Calculations on Ca₂HfO₄ in Pbca with a hybrid's calculation of manganese's light (HSE06 ΔSCF on r²SCAN+U's structure, scaled to measurement) yield a Mn²⁺ emission energy of 2.087 eV.